First-principles data

UO2Cl2 (Pnma) by r2SCAN => V/N 21.6 Å³ per atom [observed: volume 20.99 Å³/atom (diffraction)]
α-Al2O3 (R-3c), Zn on Al's site next to a vacancy of Al by HSE06 (remark: Zn_Al–v_Al(-4) may not be converged; Zn_Al–v_Al can rearrange into a lower defect; shallow levels aren't counted) => lowest stable charge state -4 e
Ti3Sr2O8 (C2/m), Al_{Ti} defect, Wyckoff position 2a at (0, 0, 0), chemical potentials most favourable to the defect by r2SCAN with HSE06 band edges => energy of formation for net charge 0 with the electron chemical potential at the VBM 1.81 eV, energy of formation for net charge -1 with the electron chemical potential at the VBM 2.92 eV
Cd3O2S (Cc), N on O's site, site 4a at 0.41 0.26 0.64, in the growth that favours it most by r2SCAN with HSE06 band edges (remark: further charges may be stable) => energy of formation for net charge +1 with the electron chemical potential at the VBM 3.05 eV, energy of formation for net charge 0 with the electron chemical potential at the VBM 2.94 eV, energy of formation for net charge -1 with the electron chemical potential at the VBM 4.18 eV
Ga2Au2GeO6 (C2/m), under 9 GPa pressure by PBEsol => lowest zone-center optical phonon frequency (negative if imaginary) 89.07 cm⁻¹
C4H12CuN10O2 (P21/c) by r2SCAN+rVV10 => shear modulus 10.5 GPa, elastic modulus 27.0 GPa, ν 0.29, crystal density 1.93 g/cc, inverse volume compressibility 18.2 GPa, universal elastic anisotropy index 2.0
YZr2N3 (I4/mmm) by r2SCAN+rVV10 => shear modulus 162 GPa, elastic modulus 394 GPa
Rb2GeS3 (C2/m), N_{S} defect, Wyckoff position 4g (0, 0.26, 0) by r2SCAN+rVV10 with HSE06 band edges => zero-phonon line for electron capture in charge state 0 1.71 eV, reorganization energy for electron capture by the q = 0 defect 0.78 eV, ⟨ħω⟩ (e⁻ capture, initial q = 0) 41 meV, HR factor S, lower limit (e⁻ capture, charge state 0) 19.1, classical nonradiative multiphonon (NMP) barrier for electron capture in charge state 0 0.28 eV, PL peak position for radiative electron capture by the 0 charge state 0.93 eV
NaCu3Te2 (R-3m) by r2SCAN + SOC (remark: The undoped crystal's own electrons and holes change the coefficient by 10 μV/K or more up to 10¹⁸ per cm³ at 600 K and up to 10¹⁹ at 900 K, and the second set's often at heavier doping and lower temperature too. Those values, of which some even have their sign reversed, hang on the gap, and on giving electrons and holes the same relaxation time. r2SCAN usually makes a gap too narrow. HSE06 gives these bands a gap of 0.79 eV) => undoped Seebeck coefficient at 300 K -342 uV/K, undoped Seebeck coefficient at 600 K -237 uV/K, undoped Seebeck coefficient at 900 K -204 uV/K
Imm2 Cu2SnTe3(121) on top of C2/c Nb2O5(100) by r2SCAN+rVV10 (remark: this method failed a lab check: work of separation) => work of separation 0.47 J/m²
MgHgCd2Te4 (I-42m) by r2SCANh => magnetization M 0.00 μB/atom
Tm4O7BCl (P21/c), O_{Cl} defect, optimal growth conditions for forming the defect by r2SCAN with HSE06 band edges => energy of formation for net charge +2 with the electron chemical potential at the VBM -0.21 eV, energy of formation for net charge +1 with the electron chemical potential at the VBM 0.30 eV, energy of formation for net charge 0 with the electron chemical potential at the VBM 2.05 eV, energy of formation for net charge -1 with the electron chemical potential at the VBM 3.81 eV
BiAsN (C2/m) by r2SCAN+rVV10 => energy above hull (E_hull) 137 meV per atom, atomisation energy per atom 3.38 eV per atom, crystal density 5.86 g/cc, formation energy with SOC 0.133 eV per atom
InNi6Lu13 (R-3m) by r2SCAN => Fermi-level DOS projected onto Lu 5d orbitals (per eV per Lu atom) 1.00, Fermi-level DOS projected onto Lu 4f orbitals (per eV per Lu atom) 0.004, Fermi-level DOS projected onto Ni 3d orbitals (per eV per Ni atom) 0.33, Fermi-level DOS projected onto In 5s orbitals (per eV per In atom) 0.018, Fermi-level DOS projected onto In 5p orbitals (per eV per In atom) 0.63
V2CaO5 (Cmcm) by r2SCAN+U => electron effective mass along a 3.1 mₑ
In2Pd2Ti (Pmmn) by r2SCAN => plasma frequency 3.58 eV, √⟨v_F²⟩ 4.41 ×10⁵ m/s, ρ·λ 18.5 ×10⁻¹⁶ Ω m², minimum plasma frequency 1.71 eV, largest principal plasma frequency 4.46 eV, electrical resistivity times electron mean free path (ρ·λ) for transport along the best axis 12.5 ×10⁻¹⁶ Ω m²
IrPtSi (P4/nmm) by r2SCAN => V/N 15.0 Å³ per atom
ordered MgIn0.5Ga2.5 (Pbam) by r2SCAN => σ_abs/V for a small spherical nanoparticle in water at λ = 400–700 nm 4.1 μm²/μm³, σ_abs/V for a small spherical nanoparticle in water at λ = 700–1350 nm 0.80 μm²/μm³
Mg2B24C (P-4n2) by r2SCAN => average QTAIM atomic volume of Mg 4.6 Å3, average QTAIM atomic volume of B 7.5 Å3, average QTAIM atomic volume of C 13.9 Å3
Sn3Pd2RhScY2 (Amm2) by r2SCAN => mean imaginary dielectric constant ε₂ due to interband transitions at wavelengths of 800 to 2500 nm 14
IrSr2O5 (R3) by r2SCAN => shear modulus 46 GPa, elastic modulus 117 GPa
Pd3NiRb2F12 (C2) by HSE06 => magnitude of the largest Ni magnetic moment within atomic spheres 1.74 μB, magnitude of the largest Pd magnetic moment within atomic spheres 1.43 μB, magnitude of the largest F magnetic moment within atomic spheres 0.10 μB
Nb2V2Cr6CoNi (P2/m) by MACE-MPA-0 (machine-learned potential) => bulk modulus 187 GPa
MgSeF6 (P21/c) by r2SCAN (remark: without LO-TO splitting) => top zone-centre optical mode 595 cm⁻¹
CsPa2Cl8 (P-1) by r2SCAN+rVV10 shifted to the HSE06 gap => calculated absorption onset relative to the band gap 0.00 eV
ScSbSe (P4/nmm), under uniaxial strain of +1.5% in the [001] direction by HSE06 => mean density of states in a window of roughly ±0.2 eV centred on E_F 0.344 states/eV per atom, strain-induced change in total energy 1.474 meV per atom, stress along the uniaxial loading direction (positive for tension) 1.413 GPa
ordered Sb2Se2Te0.5S0.5 (P2/m) by LDA => V/N 25.6 Å³ per atom
1T-NbSe2 (P-3m1), +2.4% uniaxial strain along [1-100], other dimensions held by LDA => mean density of states in a window of roughly ±0.2 eV centred on E_F 0.657 states/eV per atom, average Fermi velocity 4.116 10⁵ m/s
C20H19Br (Pc) by r2SCAN + SOC => energy separation of the spin-split valence bands 5 meV, energy separation of the spin-split conduction bands 0.00 meV
Cu2EuBaSe2F2 (P4mm) by r2SCAN => magnetisation μ_0M 0.54 T
Ir3Mo (P63/mmc) by r2SCAN => phonon energy at 50% accumulation of the 77 K electrical resistivity 18 meV
Nb5Si3B (P63/mcm) by r2SCAN => bulk modulus 213 GPa